Computed values

compound & symmetry & theory & volume [Å³/atom] & experiment \\
\hline
Ba3Lu4O9 & R32 & r²SCAN & 16.2 & Ba3Lu4O9 (R3): volume 16.24 Å³/atom (diffraction) \\
GaAl₂P₃ & Cc & HSE06 & 20.5 & - \\
MgNiCo₅O₁₂ & P1 & r2SCAN+U+rVV10 & 9.8 & - \\
TmAl₃(BO₃)₄ & R32 & r²SCAN & 8.9 & volume 8.96 Å³/atom (293 K, diffraction) \\